According to revPBE+D3, NaBrO3 (P213) has an ion-clamped dielectric constant of 2.74. According to HSE06, TeO2 (C2/c) has an ion-clamped dielectric constant of 4.28, a RI of 2.07, an optical birefringence of 0.384, a reflectance R (hν < Eg) of 0.121 and an electronic polarisability of 5.73 Å³ per formula unit. In the lab, TeO2 (alpha, tetragonal paratellurite, P41212) shows an electronic permittivity of 5.38 (single crystal, along c, 300 K, FT-IR reflectance). In the lab, TeO2 (phase not stated) shows a refractive index of 2.279 (linear index). In the lab, TeO2 (tellurite, Pbca) shows a size of the birefringence of 0.35 (single crystal, at 671 nm). According to r²SCAN, orthorhombic perovskite strontium zirconate (Pnma) has an ion-clamped dielectric constant of 4.25, a min. optical phonon freq. (Γ point) of 95 cm-1, a top of the phonon spectrum at Γ with the LO–TO correction applied of 787 cm-1 and an average polar-mode frequency ⟨ω⟩ of 164 cm-1. According to r²SCAN, TaBiSr2O6 (C2/m) has an ion-clamped dielectric constant of 4.99, a RI of 2.23, an optical birefringence of 0.034, a reflectance R (hν < Eg) of 0.146, an electronic polarisability of 20.2 Å³ per formula unit and a highest polar longitudinal optical phonon frequency of 666 cm-1. According to r²SCAN+U and HSE06, NiBa4SbO8 (Cmmm) has an ion-clamped dielectric constant of 4.62, an ε0 − ε∞ of 10.2, a RI of 2.15, an optical birefringence of 0.265, a reflectance R (hν < Eg) of 0.133 and an electronic polarisability of 28.5 Å³ per formula unit. At the r²SCAN+U and HSE06 level, CoCu2F9 (C2/m) (remark: has imaginary modes) shows an ion-clamped dielectric constant of 3.74, a RI of 1.93, an optical birefringence of 0.007, a reflectance R (hν < Eg) of 0.101, an electronic polarisability of 18.0 Å³ per formula unit and a highest polar longitudinal optical phonon frequency of 696 cm-1. At the r²SCAN level, Cd4MgO5 (I-4) shows an ion-clamped dielectric constant of 5.23, an ε0 − ε∞ of 4.66, a RI of 2.29, an optical birefringence of 0.014, a reflectance R (hν < Eg) of 0.153 and an electronic polarisability of 21.3 Å³ per formula unit. At the r²SCAN+U and HSE06 level, FeAgF4 (Cmcm) shows an ion-clamped dielectric constant of 2.65, an ε0 − ε∞ of 6.20, a RI of 1.63, an optical birefringence of 0.023, a reflectance R (hν < Eg) of 0.057 and an electronic polarisability of 7.00 Å³ per formula unit. At the r²SCAN and r²SCAN+rVV10 level, In2Se2S (C2/m) shows an ion-clamped dielectric constant of 6.89, an ε0 − ε∞ of 5.38, a RI of 2.62, an optical birefringence of 0.313, a reflectance R (hν < Eg) of 0.201 and an electronic polarisability of 21.4 Å³ per formula unit. At the r²SCAN and r²SCAN+rVV10 level, MgAg2SiTe4 (I-42m) shows an ion-clamped dielectric constant of 7.99, an ε0 − ε∞ of 1.84, a RI of 2.83, an optical birefringence of 0.156, a reflectance R (hν < Eg) of 0.228 and an electronic polarisability of 41.2 Å³ per formula unit. At the HSE06 level, Sr2YCu2FeO7 (Ima2) shows an ion-clamped dielectric constant of 4.37, a RI of 2.09, an optical birefringence of 0.105, a reflectance R (hν < Eg) of 0.125 and an electronic polarisability of 21.3 Å³ per formula unit. According to HSE06, lanthanum niobate (P2/c) has an ion-clamped dielectric constant of 4.28, a RI of 2.07, an optical birefringence of 0.107, a reflectance R (hν < Eg) of 0.121 and an electronic polarisability of 10.3 Å³ per formula unit. In the lab, LaNbO4 (C2/c) shows a refractive index of 2.2 (at 589 nm, greatest principal value). According to HSE06, BiSr3N (P6_3/mmc) has an ion-clamped dielectric constant of 8.90, a RI of 2.98, an optical birefringence of 0.171, a reflectance R (hν < Eg) of 0.248 and an electronic polarisability of 25.2 Å³ per formula unit. At the r²SCAN level, BiGaNi2Zr2 (I-42d) shows an ion-clamped dielectric constant of 20.5, an ε0 − ε∞ of 5.64, a RI of 4.53, an optical birefringence of 0.008, a reflectance R (hν < Eg) of 0.407 and an electronic polarisability of 23.1 Å³ per formula unit. At the r²SCAN and r²SCAN+rVV10 level, PdSe2O5 (C2/c) shows an ion-clamped dielectric constant of 4.38, an ε0 − ε∞ of 2.58, a RI of 2.09, an optical birefringence of 0.146, a reflectance R (hν < Eg) of 0.125 and an electronic polarisability of 14.5 Å³ per formula unit. According to r²SCAN and HSE06, Gd2Si2O7 (C2/m) has an ion-clamped dielectric constant of 3.03, an ε0 − ε∞ of 6.07, a RI of 1.74, an optical birefringence of 0.068, a reflectance R (hν < Eg) of 0.073 and an electronic polarisability of 14.3 Å³ per formula unit. According to r²SCAN and r²SCAN+rVV10, BaSrAs2 (P-62m) has an ion-clamped dielectric constant of 7.22, an ε0 − ε∞ of 4.76, a RI of 2.69, an optical birefringence of 0.528, a reflectance R (hν < Eg) of 0.209 and an electronic polarisability of 21.4 Å³ per formula unit. According to HSE06, α-sodium disulfide has an ion-clamped dielectric constant of 3.41, a RI of 1.85, an optical birefringence of 0.404, a reflectance R (hν < Eg) of 0.089 and an electronic polarisability of 9.49 Å³ per formula unit. At the HSE06 level, InBa3B9O18 (P6_3/m) shows an ion-clamped dielectric constant of 2.81, a RI of 1.68, an optical birefringence of 0.112, a reflectance R (hν < Eg) of 0.064 and an electronic polarisability of 33.0 Å³ per formula unit. At the r²SCAN and HSE06 level, EuBi2O4Cl (P4/mmm) shows an ion-clamped dielectric constant of 4.95, an ε0 − ε∞ of 19.4, a RI of 2.22, an optical birefringence of 0.144, a reflectance R (hν < Eg) of 0.144 and an electronic polarisability of 18.6 Å³ per formula unit. At the r²SCAN level, Be2CdSe3 (Fdd2) shows an ion-clamped dielectric constant of 5.96, an ε0 − ε∞ of 3.02, a RI of 2.44, an optical birefringence of 0.052, a reflectance R (hν < Eg) of 0.176 and an electronic polarisability of 18.3 Å³ per formula unit. At the r²SCAN and r²SCAN+rVV10 level, wurtzite aluminum antimonide shows an ion-clamped dielectric constant of 10.0, an ε0 − ε∞ of 1.28, a RI of 3.16, an optical birefringence of 0.069, a reflectance R (hν < Eg) of 0.270 and an electronic polarisability of 10.4 Å³ per formula unit. As measured, AlSb (F-43m) has a refractive index of 3.5 (at the band gap energy). As measured, AlSb (zincblende, F-43m) has an electronic permittivity of 10.24 (from refractive index). According to HSE06, NbLaSr2N4 (Pmn2_1) has an ion-clamped dielectric constant of 5.16, a RI of 2.27, an optical birefringence of 0.131, a reflectance R (hν < Eg) of 0.151 and an electronic polarisability of 21.6 Å³ per formula unit. At the HSE06 level, diopside (CaMgSi2O6) (C2/c) shows an ion-clamped dielectric constant of 2.78, a RI of 1.67, an optical birefringence of 0.034, a reflectance R (hν < Eg) of 0.063 and an electronic polarisability of 9.77 Å³ per formula unit. Measurements on it find a refractive index of 1.67 (diopside, at 589 nm, single value) and a size of the birefringence of 0.03 (diopside, single crystal, at 589 nm, natural mineral, gamma minus alpha).